Calculated properties

Sc4NiRh2 (space group R-3m); DFT-r2SCAN; reflectivity at 450 nm: 35 %; reflectivity at 550 nm: 46 %; reflectivity at 633 nm: 57 %; reflectivity at 650 nm: 58 %
Ba2Pt6AlSi (space group R-3m); DFT-r2SCAN; second-order elastic constant C11: 181 GPa; second-order elastic constant C12: 96.5 GPa; second-order elastic constant C13: 85.3 GPa; second-order elastic constant C33: 157 GPa; second-order elastic constant C44: 18.6 GPa; second-order elastic constant C14: -9.5 GPa
CaZnAs (space group C2/m); DFT-HSE06; computed band gap Eg: 0.78 eV
SrDyF5 (space group C2/c); DFT-HSE06 (remark: 4f levels left out); computed band gap Eg: 9.48 eV
C6H6Cl5NZr (space group P21/c); r2SCAN+rVV10; number of electrons in occupied 2p states per C atom: 2.8; occupied C 2p band center relative to the valence band maximum: -4.55 eV; number of electrons in occupied 3p states per Cl atom: 5.3; occupied Cl 3p band center relative to the valence band maximum: -2.86 eV
Ti4AuC3 (space group P63/mmc); DFT-r2SCAN; Im ε_inter at ħω = 3 eV: 14; Im ε_inter at ħω = 5 eV: 10
NpB12 (space group Fm-3m); DFT-r2SCAN; reflectivity at 450 nm: 45 %; reflectivity at 550 nm: 43 %; reflectivity at 633 nm: 46 %; reflectivity at 650 nm: 45 %
TlMnFe2Cl8 (space group P1); r2SCAN+U+rVV10; VB effective density of states at 300 K: 4.5e+20 cm⁻³; splitting between the top valence band and the next same-spin band: 0.76 eV; absolute energy difference between the majority- and minority-spin VBMs: 0.93 eV
Rh2O3(II), small electron polaron; DFT-r2SCAN (remark: no self-trapped carrier was found); polaron binding energy: 0.00 eV
orthorhombic BaF2 (space group Pnma), Cl on F's site, site 4c at 0.47 0.25 0.83, in the growth that favours it most; r2SCAN with HSE06 band edges; energy of formation for net charge +2 with the electron chemical potential at the VBM: -2.05 eV
NaPtIrO6 (space group P-31c); DFT-r2SCAN; AFM–PM transition temperature TN: 63 K; magnetic transition temperature from mean-field theory (MFT): 79 K; Weiss constant θ: 61 K; magnon energy bandwidth: 31 meV; highest magnon speed: 5.8 km s⁻¹; spin-wave velocity along the slowest direction: 1.8 km s⁻¹
TaPd6Sn (space group P4/mmm); DFT-r2SCAN; number of electrons in occupied 5d states per Ta atom: 3.6; tantalum 5d band centre (filled states only, Fermi level at zero): -3.91 eV; number of electrons in occupied 4d states per Pd atom: 9.3; palladium 4d band centre (filled states only, Fermi level at zero): -3.67 eV; number of electrons in occupied 5s states per Sn atom: 1.4; tin 5s band centre (filled states only, Fermi level at zero): -8.08 eV
Rb2BaNp2O7 (space group I4/mmm); r2SCAN+U; size of the spin moment per neptunium atom with spin-orbit interaction included: 1.63 μB
TiRuIr6 (space group P4/mmm); DFT-r2SCAN; Im ε_inter at ħω = 0.5 eV: 140; Im ε_inter at ħω = 0.75 eV: 87; Im ε_inter at ħω = 1 eV: 64; Im ε_inter at ħω = 1.25 eV: 53; Im ε_inter at ħω = 1.5 eV: 47; Im ε_inter at ħω = 2 eV: 35
Bi2O2Te (space group I4/mmm); MACE-MPA-0 (machine-learned potential); average volume per atom: 20.6 A^3/atom
TaNi2Pt8 (space group C2/m); DFT-r2SCAN; DOS at the Fermi level: 0.92 per eV per atom
PX-phase PbTiO3, under an applied pressure of 5 GPa; DFT-PBEsol; mh* (harmonic average over directions): 1.101 mₑ
GdCuO2 (space group P63/mmc), neutral oxygen vacancy, O-rich regime; DFT-r2SCAN; E_f (unrelaxed): 5.88 eV; change in net magnetic moment: 0.0 μB
BaAg2GeS4 (space group I222); DFT-PBEsol; average volume per atom: 22.8 A^3/atom; vs measured: BaAg2GeS4 (I-42m): volume = 23.36 Å³/atom (diffraction)
Ge2Si3C3 (space group Pm), aluminum incorporated on the carbon sublattice (site 1 of 3), site fraction 1/12; HISS; density of states within about 0.4 eV of the Fermi energy: 0.057 states/eV per atom
Pd7Al (space group P-1); DFT-HSE06; computed band gap Eg: 0.00 eV
ZnGeAs1.5P0.5 (space group I-42d), random alloy; DFT-r2SCAN; heat of formation: -0.24 eV/atom
TlYFeCl6 (space group C2); r2SCAN+U+rVV10; on-site magnetic moment m_Fe: 3.63 μB
Mg2ZnN2(0001) (space group R-3m); DFT-r2SCAN; γ_surf: 0.98 J/m²
NiAl (110) on top of RuSi (110) (caesium chloride type); r2SCAN+rVV10; interfacial work of separation: 3.49 J/m²; work of adhesion (capped at twice the metal surface energy): 3.49 J/m²; wetting angle: 42 °; film–substrate separation: 1.94 Å
SrZn4 (space group Cmcm); DFT-r2SCAN; second-order elastic constant C44: 33.4 GPa; second-order elastic constant C55: 41.4 GPa; second-order elastic constant C66: 27.6 GPa
Cu2Cd0.7Zn0.3GeTe4 (space group I-42m), randomly mixed alloy; DFT-HSE06; computed E_gap with SO coupling: 0.44 eV; computed minimum vertical gap between the valence and conduction bands: 0.67 eV; computed band-gap bowing: 0.04 eV
Ca3FeN3 (space group P63/m); DFT-r2SCAN; bulk modulus K: 85 GPa
Cd3BeTe4 (space group P-43m), interstitial beryllium, at the chemical potential limit most favorable to the defect; r2SCAN+rVV10 with HSE06 band edges; energy of defect formation with the Fermi level at the gap centre: 2.05 eV
Ti2N2O (space group I4/mmm); DD-r2SCANH; computed band gap Eg: 1.86 eV
Sr3MgPtO6 (space group R-3c), lithium incorporated on the strontium sublattice; r2SCAN with HSE06 band edges (remark: further charges may be stable); acceptor ionization energy (0/-1): 0.87 eV; acceptor level (0/-1) below Ec: 3.62 eV
Zn2Si2SbAs3 (space group C2); DFT-r2SCAN; E above hull: 32 meV/atom; cohesive energy: 3.12 eV/atom; density ρ: 4.84 g cm⁻³; E_form (SOC): -0.195 eV/atom